Calculated properties

CsNaOsO4 (cesium sodium osmium oxide) (space group I-4) by GGA-PBEsol → cell volume per atom 23.0 Å³ per atom
Sr2Ca2MgCdP4 (space group Cm), uniaxially strained by -1% along [100] by r²SCAN → cell volume per atom 24.9 Å³ per atom
GeV2S7 (space group P1) by r2SCAN+rVV10 → cell volume per atom 21.9 Å³ per atom
Ti2NiPd5 intermetallic (space group I4/mmm) by EAM (force field) → cell volume per atom 15.3 Å³ per atom
SnCdTe2 (space group P3m1) by r2SCAN+rVV10 → cell volume per atom 33.0 Å³ per atom
alpha-Rh2O3 by GGA-PBEsol → cell volume per atom 10.4 Å³ per atom
LiGaS2 (lithium gallium sulfide) (space group I-42d) by HSE → cell volume per atom 20.0 Å³ per atom [experimental value: LiGaS2 (Pna21): volume 20.01 Å³/atom (diffraction)]
BaOsF6 (space group R-3) by HISS → cell volume per atom 14.8 Å³ per atom
Co2NiGe6 (cobalt nickel germanide) (space group P-3m1) by r²SCAN → cell volume per atom 14.8 Å³ per atom
Cd3Sn2S2Te3 (space group R3m) by PET-OMat-S (machine-learned potential) → cell volume per atom 27.1 Å³ per atom
NiW2O7 (nickel tungsten oxide) (space group P-1) by r2SCAN+U+rVV10 → cell volume per atom 11.2 Å³ per atom
PbTa2V2O11 (space group R-3m) by r²SCAN → cell volume per atom 15.1 Å³ per atom
MgMnO3 (magnesium manganese oxide) (space group R-3) by SevenNet-l3i5 (machine-learned potential) (remark: not the ground state) → cell volume per atom 10.1 Å³ per atom
SrOsIrSe6 (space group P312) by LDA → cell volume per atom 22.4 Å³ per atom
Cu3As (copper arsenide) (space group Pm-3m) by LDA → cell volume per atom 22.5 Å³ per atom [experimental value: Cu3As (P-3c1): volume 13.48 Å³/atom (diffraction)]
HfTiCo2Ir2Zn2 (space group P-4m2) by r²SCAN → cell volume per atom 14.0 Å³ per atom
Hf2ZrTi3N6 (hafnium zirconium titanium nitride) (space group C2/m), uniaxially strained by -0.8% along [100] by GGA-PBEsol → cell volume per atom 10.4 Å³ per atom
SnGe4C (space group I-4m2), at p = 3 GPa by WC → cell volume per atom 19.8 Å³ per atom
ZrZn5Ga intermetallic (space group P4/mmm) by r²SCAN → cell volume per atom 17.0 Å³ per atom
Pt3AuZn4 intermetallic (space group P4/mmm) by r²SCAN → cell volume per atom 14.5 Å³ per atom
La5AgGa4 (space group P4/mmm) by r²SCAN → cell volume per atom 27.0 Å³ per atom
delafossite CuInO2 (space group R-3m), -0.75% uniaxial strain along [11-20] by HISS → cell volume per atom 13.4 Å³ per atom [experimental value: unstrained CuInO2 (R-3m): volume 13.60 Å³/atom (diffraction)]
Sc6Ru3Rh2 (space group Immm) by r2SCAN+SOC → cell volume per atom 17.7 Å³ per atom
CaPdH2 (calcium palladium hydride) (space group R-3m) by GGA-PBEsol → cell volume per atom 14.0 Å³ per atom